{"formula": "YSc2S3", "sg": "P-3m1, #164", "xc": "r²SCAN", "cell volume per atom [Å³ per atom]": 18.8}
{"formula": "Ge3Si7", "sg": "R3m", "case": "-0.75% biaxial strain in the (0001) plane", "xc": "GFN1-xTB (tight binding)", "calculated VBM–CBM gap [eV]": 0.34, "lab value": "Si0.70Ge0.30 (alloy, amorphous): optical gap 1.5 eV (film, hydrogenated (a-Si1-xGex:H))"}
{"formula": "VMnAl", "sg": "I4mm, #107", "xc": "r²SCAN+SOC", "V orbital magnetic moment (spin quantization axis along c) [μ_B]": -0.019, "orbital moment of V for a-axis magnetisation [μ_B]": -0.019}
{"formula": "Cu3TaTe4", "sg": "P-43m, #215", "xc": "r²SCAN+rVV10", "electron band mass [m0]": 1.00}
{"formula": "K6CdO4", "sg": "P63mc, #186", "xc": "r²SCAN shifted to the HSE06 gap", "absorption threshold for vertical transitions at α = 1 μm⁻¹ [eV]": 3.05, "calculated absorption onset energy minus bandgap [eV]": 0.03, "absorption threshold for vertical transitions at α = 10 μm⁻¹ [eV]": 3.65, "linear absorption coefficient (direct transitions, 589 nm) [per μm]": 0.00, "ideal solar cell efficiency for a 0.5 μm thick absorber with direct absorption only [%]": 4.0}
{"formula": "Sr2La2O5", "sg": "Cmce, #64", "case": "conduction-band electrons", "xc": "r²SCAN+SOC", "Seebeck coefficient S at room temperature and doping concentration 1e+18 cm⁻³ [μV/K]": -560, "Seebeck coefficient S at room temperature and doping concentration 1e+19 cm⁻³ [μV/K]": -363, "Seebeck coefficient S at room temperature and doping concentration 1e+20 cm⁻³ [μV/K]": -176, "Seebeck coefficient S at room temperature and doping concentration 1e+21 cm⁻³ [μV/K]": -44}
{"formula": "Ge(SeO3)2", "sg": "P21/c, #14", "case": "at 600 K", "xc": "r²SCAN", "a-axis lattice thermal conductivity of a single 100 nm grain [W/mK]": 5.0, "lattice thermal conductivity along the b axis within a single 100 nm grain [W/mK]": 2.4, "intragranular κ_lat along the c axis (grain size 100 nm) [W/mK]": 3.8}
{"formula": "Ta3Ru", "sg": "Immm", "xc": "r²SCAN", "intrinsic resistivity at 300 K [micro-ohm cm]": 11.2}
{"formula": "BaAlSiH", "sg": "P3m1", "xc": "r²SCAN", "remark": "signs depend on the cell's orientation", "piezoelectric stress coefficient e15 [C m⁻²]": 0.18, "piezoelectric stress coefficient e22 [C m⁻²]": 0.20, "piezoelectric stress coefficient e31 [C m⁻²]": -0.25, "piezoelectric stress coefficient e33 [C m⁻²]": -0.29}
{"formula": "perovskite ErMnO3", "xc": "r²SCAN+U and HSE06", "static εr": 17.1, "lab value": "ErMnO3 (P63cm): static permittivity 15 (along c, 300 K, dielectric spectroscopy)"}
{"formula": "zircon (ZrSiO4)", "case": "Y_Zr–Y_Zr pair", "xc": "HSE06", "complex binding energy ((Y_Zr–Y_Zr)^{0} formed from Y_Zr^{0} + Y_Zr^{0}, energy released on pairing) [eV]": 0.36, "complex binding energy ((Y_Zr–Y_Zr)^{-1} formed from Y_Zr^{-1} + Y_Zr^{0}, energy released on pairing) [eV]": 0.13, "complex binding energy ((Y_Zr–Y_Zr)^{-2} formed from Y_Zr^{-1} + Y_Zr^{-1}, energy released on pairing) [eV]": -0.33}
{"formula": "VSnO2", "sg": "R-3m, #166", "case": "(11-20) surface, 6.1 Å film", "xc": "r²SCAN", "remark": "doubtful", "calculated VBM–CBM gap [eV]": 0.00}
{"formula": "Rb2PaI6", "sg": "Fm-3m", "xc": "r²SCAN+rVV10 shifted to the HSE06 gap", "absorption threshold for vertical transitions at α = 10 μm⁻¹ [eV]": 5.17, "linear absorption coefficient (direct transitions, 589 nm) [per μm]": 0.00, "ideal solar cell efficiency for a 0.5 μm thick absorber with direct absorption only [%]": 0.1}
{"formula": "SrCaNb2O6", "sg": "I-42m", "xc": "PBEsol+DMFT", "max. long-lived d moment (PM state) [μ_B]": 0.210, "highest instantaneous on-site magnetic moment of the d electrons [μ_B]": 1.498}
{"formula": "LaNiRhAl2", "sg": "P4/nmm", "xc": "r²SCAN", "ΔHf [eV per atom]": -0.74}
{"formula": "Y2MnFe2", "sg": "Pmmn", "xc": "r²SCAN", "maximum ρλ over the transport axes [×10⁻¹⁶ Ω m²]": 56.0}
{"formula": "ordered Ag3In0.8Ga0.2", "sg": "P4/mmm, #123", "xc": "r²SCAN", "silver 4d density of states at the Fermi energy per eV per silver atom": 0.044, "indium 5s density of states at the Fermi energy per eV per indium atom": 0.10, "indium 5p density of states at the Fermi energy per eV per indium atom": 0.52, "gallium 4s density of states at the Fermi energy per eV per gallium atom": 0.097, "gallium 4p density of states at the Fermi energy per eV per gallium atom": 0.58}
{"formula": "YMn3In9", "sg": "C2/m, #12", "xc": "r²SCAN", "calculated VBM–CBM gap [eV]": 0.00}
{"formula": "CuFe2O2F4", "sg": "P42/mnm, #136", "case": "(100) surface", "xc": "r²SCAN+rVV10", "γ_surf [J/m2]": 1.14}
{"formula": "BaLaCuO3", "sg": "Cmcm, #63", "case": "mobile holes (h⁺)", "xc": "r²SCAN+SOC", "Seebeck coefficient S at room temperature and doping concentration 1e+18 cm⁻³ [μV/K]": 756, "Seebeck coefficient S at room temperature and doping concentration 1e+19 cm⁻³ [μV/K]": 558, "Seebeck coefficient S at room temperature and doping concentration 1e+20 cm⁻³ [μV/K]": 360, "Seebeck coefficient S at room temperature and doping concentration 1e+21 cm⁻³ [μV/K]": 165}
{"formula": "Sc3Ag3Ge2Si", "sg": "P-62m, #189", "xc": "r²SCAN", "average QTAIM atomic volume of Sc [Å^3]": 11.8, "average QTAIM atomic volume of Ag [Å^3]": 20.0, "average QTAIM atomic volume of Ge [Å^3]": 24.2, "average QTAIM atomic volume of Si [Å^3]": 19.0}
{"formula": "L10 FePt", "case": "dilute solid solution of copper", "xc": "r²SCAN", "remark": "it replaces Fe; with a chemical potential of -0.43 eV for the replaced atom", "solution energy E_sol (elemental solute reference) [eV]": -0.14}
{"formula": "Ni2Mo3O8", "sg": "P63mc, #186", "xc": "r²SCAN+U", "thermal expansion coefficient along the a axis at room temperature [10⁻⁶/K]": 5.6, "αb (300 K) [10⁻⁶/K]": 5.6, "axial thermal expansivity αc at room temperature [10⁻⁶/K]": 3.9}
{"formula": "Fe2Si4O11", "sg": "P-1, #2", "xc": "r²SCAN+U+rVV10", "cell volume per atom [Å³ per atom]": 13.7}
{"formula": "RbDyGeBr6", "sg": "P312, #149", "xc": "r²SCAN+rVV10 shifted to the HSE06 gap", "remark": "4f levels left out", "absorption threshold for vertical transitions at α = 1 μm⁻¹ [eV]": 4.35, "calculated absorption onset energy minus bandgap [eV]": 0.00, "absorption threshold for vertical transitions at α = 10 μm⁻¹ [eV]": 4.44, "linear absorption coefficient (direct transitions, 589 nm) [per μm]": 0.00, "ideal solar cell efficiency for a 0.5 μm thick absorber with direct absorption only [%]": 0.0}
{"formula": "Y5FeAg2", "sg": "Pbam, #55", "xc": "r²SCAN", "magnetic moment per atom [μB per atom]": 0.00}
{"formula": "Ba2EuCl7", "sg": "P21/c", "xc": "r²SCAN+rVV10", "⟨q_Bader⟩(Ba) [e]": 1.63, "⟨q_Bader⟩(Eu) [e]": 2.01, "⟨q_Bader⟩(Cl) [e]": -0.75}
{"formula": "Y5Rh4Cu", "sg": "P4/mmm, #123", "xc": "r²SCAN", "imaginary part of the interband dielectric function at 0.5 eV": 63, "imaginary part of the interband dielectric function at 0.75 eV": 50, "imaginary part of the interband dielectric function at 1 eV": 36, "imaginary part of the interband dielectric function at 1.25 eV": 22, "imaginary part of the interband dielectric function at 1.5 eV": 15, "imaginary part of the interband dielectric function at 2 eV": 8.5}
{"formula": "HfN(100) deposited on Cu3Ge(100)", "xc": "r²SCAN+rVV10", "ideal work of separation [J/m2]": 2.26, "minimum interfacial distance [Å]": 2.81, "work function of HfN minus that of Cu3Ge [eV]": -2.66}
{"formula": "Sr3EuN2Cl2", "sg": "Cm, #8", "xc": "r²SCAN", "minimum Eu–N interatomic distance [Å]": 2.51, "minimum Sr–N interatomic distance [Å]": 2.61, "minimum Sr–Cl interatomic distance [Å]": 3.08}
{"formula": "ordered CdTe0.75Se0.25", "sg": "Pmm2, #25", "case": "F_Te center, site 1c at 0.5 0 0.26", "xc": "r²SCAN+rVV10 with HSE06 band edges", "charge-state transition level (+1/-1) referenced to the VBM [eV]": 1.14, "charge-state transition level (+1/-1) under the CBM [eV]": 0.26}
{"formula": "HgP2", "sg": "Pna21, #33", "xc": "r²SCAN", "n-type DOS effective mass [m0]": 0.97, "NC (300 K) [cm^-3]": 2.4e+19, "energy separation to the next conduction band [eV]": 0.00, "effective hole mass [m0]": 0.49, "hole density-of-states effective mass [m0]": 1.1, "effective density of states for holes at room temperature [cm^-3]": 3e+19}